Simulation summary

crystal & symmetry & case & functional & remark & result & experiment \\
\hline
AuGeN & No. 160 & - & DFT (r2SCAN) & without spin-orbit coupling & theoretical band gap 0.15 eV & - \\
Sr$_2$Ni$_2$Au & No. 71 & - & DFT (r2SCAN) & - & site moments (Ni) 0.06 μB & - \\
cubic PtSn$_2$(110)/monoclinic Sc$_2$Si$_2$O$_7$(010) junction & - & - & r²SCAN+rVV10 & this method failed a lab check: work of separation & work of separation 0.704 J/m² & - \\
ordered HgS$_{0.4}$Se$_{0.4}$Te$_{0.2}$ & No. 119 & - & DFT-PBEsol & metallic, and in good metals electrons carry most of the heat; the lattice part leaves out scattering by electrons, so may be too high & lowest optical phonon at the zone centre (negative if imaginary) 13.43 cm⁻¹; mean lattice thermal conductivity at 300 K 0.708 W/(m K); lattice thermal conductivity across the c axis at 300 K 0.736 W/(m K); mean lattice thermal conductivity at 300 K with a single isotope of each element 0.710 W/(m K) & - \\
TiAgAuZn & No. 216 & - & DFT (r2SCAN) & - & energy of formation -0.21 eV/atom & - \\
TiSnSe$_2$ & No. 166 & - & DFT (r2SCAN) & - & electrons per atom (filled shells, Se 4p) 4.5; band centre from the Fermi level (filled shells, Se 4p) -3.65 eV & - \\
tetragonal InGaSb$_2$(100) [zincblende (110)] covered by hexagonal WSe$_2$(0001) & - & - & r²SCAN+rVV10 with HSE06 band edges & - & valence offset (film less substrate) -0.666 eV; conduction offset (film less substrate) 0.637 eV & - \\
BiSc$_3$S$_6$ & No. 11 & - & DFT (r2SCAN) & - & field gradient Vzz (Bi) -5.99 ×10²¹ V/m²; field gradient's asymmetry (Bi) 0.36; quadrupole coupling size (Bi) 61.1 MHz; highest NQR line (Bi) 10.1 MHz & - \\
ordered Cs$_{1.5}$Rb$_{0.5}$ZnSn & No. 6 & - & DFT (r2SCAN) & - & volume 43.0 Å³/atom & - \\
amorphous La0.7Si0.3O1.2N0.3 on GaN & - & - & r²SCAN with hybrid band edges & a learned potential made the glass & hole barrier -0.402 eV & - \\
ZnWN$_2$ & No. 194 & - & HSE06+SOC & - & undoped Seebeck coefficient (600 K) -160 μV/K; undoped Seebeck coefficient (900 K) -121 μV/K & - \\
HfMo$_2$ & No. 139 & - & DFT (r2SCAN) & - & plasma frequency 6.10 eV; rms Fermi velocity 6.37 ×10⁵ m/s; resistivity times mean free path 8.70 ×10⁻¹⁶ Ω m²; lowest plasma frequency 4.07 eV; highest plasma frequency 6.90 eV; resistivity times mean free path along best axis 6.84 ×10⁻¹⁶ Ω m² & - \\
SrSi$_6$N$_8$ & No. 44 & carbon substituting for nitrogen (C$_\text{N}$), defect at 4d (0, 0.32, 0.14), synthesis conditions under which it forms most readily & r²SCAN with HSE06 band edges & - & formation energy with Fermi level at valence band top (charge +1) 1.53 eV; formation energy with Fermi level at valence band top (charge 0) 2.02 eV; formation energy with Fermi level at valence band top (charge -1) 3.67 eV & - \\
Zr2BN & R-3m & no spin & DFT (r2SCAN) & - & volume 13.3 Å³/atom & - \\
Bi3Se4 & R-3m & - & PBEsol+SOC & - & electron phonon coupling lambda 0.70; three lowest branches share of lambda 22 %; superconducting temperature 2.4 K; superconducting temperature anisotropic 2.4 K; superconducting temperature by McMillan's formula 2.7 K; superconducting temperature by Allen and Dynes formula 2.7 K & - \\
PtRuCu2Al6 & P3m1 & - & GAM & - & volume 15.5 Å³/atom & - \\
Sc$_4$CBiSb & No. 63 & - & DFT (r2SCAN) & - & bulk modulus 78 GPa & - \\
Zr$_5$Ga$_2$Si & No. 140 & - & DFT (r2SCAN) & - & site moments (Ga) -0.03 μB; site moments (Si) -0.07 μB & - \\
ScIr2Cd & Fm-3m & - & WC & - & density of states within about 0.2 eV of the Fermi level 0.532 states/eV per atom; mean Fermi velocity 6.023 10⁵ m/s & - \\
NiGe$_3$P$_4$ & No. 121 & - & hybrid DFT (HSE06) & - & theoretical least direct gap 0.57 eV; theoretical band gap with spin-orbit coupling 0.34 eV; theoretical least direct gap with spin-orbit coupling 0.57 eV & - \\
Sc$_4$InAl$_2$N$_7$ & No. 8 & neutral nitrogen-site vacancy (V$_\text{N}$) (site 5 of 7), supercell size: 42 atoms & hybrid DFT (HSE06) & - & theoretical widest gap near the Fermi level 1.635 eV; theoretical gap between filled and empty levels 0.000 eV & - \\
2H-MoS$_2$ & No. 194 & interstitial sulfur (S$_\text{i}$), defect formation energy minimized over growth conditions & r²SCAN+rVV10 with HSE06 band edges & further charges may be stable; The perfect crystal gains by a distortion that a defect or a carrier set off in another calculation, so it is probably unstable at 0 K, and these numbers are for the undistorted form & formation energy with Fermi level in mid gap 2.72 eV & - \\
Na$_2$TmWO$_4$(PO$_4$) & No. 73 & - & DFT (r2SCAN) & - & mean Bader basin volume (Na) 9.7 Å³; mean Bader basin volume (Tm) 11.5 Å³; mean Bader basin volume (W) 11.7 Å³; mean Bader basin volume (P) 2.7 Å³; mean Bader basin volume (O) 17.0 Å³ & - \\
monoclinic HfO$_2$ & - & lithium–sulfur defect pair (Li$_\text{i}$–S$_\text{O}$) & hybrid DFT (HSE06) & a level of S_O–Li_i may be missing & net spin moment (charge +3) 0 μB; net spin moment (charge +1) 0 μB & - \\
15R-ZnS & R3m & holes & r²SCAN+SOC & - & Seebeck coefficient at 300 K (doping 1e+18 per cm³) 554 μV/K; Seebeck coefficient at 300 K (doping 1e+19 per cm³) 359 μV/K; Seebeck coefficient at 300 K (doping 1e+20 per cm³) 179 μV/K; Seebeck coefficient at 300 K (doping 1e+21 per cm³) 60 μV/K & - \\
Rb$_2$(C$_6$HO$_4$Cl$_2$)$_2$(C$_6$H$_2$O$_4$Cl$_2$)·6H$_2$O & No. 2 & nitrogen substituting for oxygen (N$_\text{O}$), Wyckoff position 2i (0.11, 0.37, 0.54), chemical potentials set by the decomposition products & r²SCAN+rVV10 with HSE06 band edges & further charges may be stable & formation energy with Fermi level in mid gap 1.36 eV & - \\
rock salt YbSe & No. 225 & geometry from r2SCAN plus rVV10 nonlocal correlation & hybrid DFT (HSE06) & - & theoretical band gap 0.80 eV & band gap = 1.35 eV (lower end of a quoted experimental range) \\
Nb$_2$O$_2$(Se$_2$O$_5$)(SeO$_3$)$_2$ & No. 7 & nitrogen substituting for oxygen (N$_\text{O}$), on the 2a site, fractional coordinates 0.18, 0.01, 0.05 & r²SCAN with HSE06 band edges & - & emission width at 300 K (electron capture at charge 0) 0.75 eV & - \\
Eu$_2$(HPO$_3$)$_3$ & No. 2 & - & DFT (r2SCAN) & - & electrons per atom (filled shells, P 3p) 1.4; band centre from the valence band top (filled shells, P 3p) -5.11 eV; electrons per atom (filled shells, O 2p) 4.9; band centre from the valence band top (filled shells, O 2p) -2.56 eV & - \\
RuCuZn2 & Cmcm & - & the RPA on formation and cohesion (on r²SCAN's orbitals) & - & formation energy by the RPA -0.08 eV per atom; cohesive energy by the RPA 3.09 eV per atom & - \\
tetragonal perovskite PbTiO$_3$ & - & titanium antisite on the lead site (Ti$_\text{Pb}$) & r²SCAN with HSE06 band edges & further charges may be stable & zero phonon line (hole capture at charge +1) 1.79 eV; relaxation energy (hole capture at charge +1) 0.87 eV; mean phonon energy (hole capture at charge +1) 68 meV; lower bound on the Huang Rhys factor (hole capture at charge +1) 12.8; emission peak if radiative (hole capture at charge +1) 0.92 eV & - \\
Sr$_2$MgAu$_4$In$_3$ & No. 21 & lithium substituting for gold (Li$_\text{Au}$) (site 1 of 3), 1 of 12 replaced & DFT-PBEsol & - & density of states within about 0.4 eV of the Fermi level 0.501 states/eV per atom & - \\